First-principles data

* Au8Sn (I4/mmm): HSE03 calculated bandgap energy 0.00 eV
* HgUBr<sub>3</sub> (R-3): HSE06 calculated bandgap energy 2.53 eV
* InAl2GaAs2P2 (Pmm2): r2SCAN0 calculated bandgap energy 2.61 eV
* LaSe<sub>2</sub> (lanthanum diselenide) (Pma2): B3LYP calculated bandgap energy 1.20 eV [experiment: LaSe2 (P21/c): band gap = 1.06 eV (film, optical transmission)]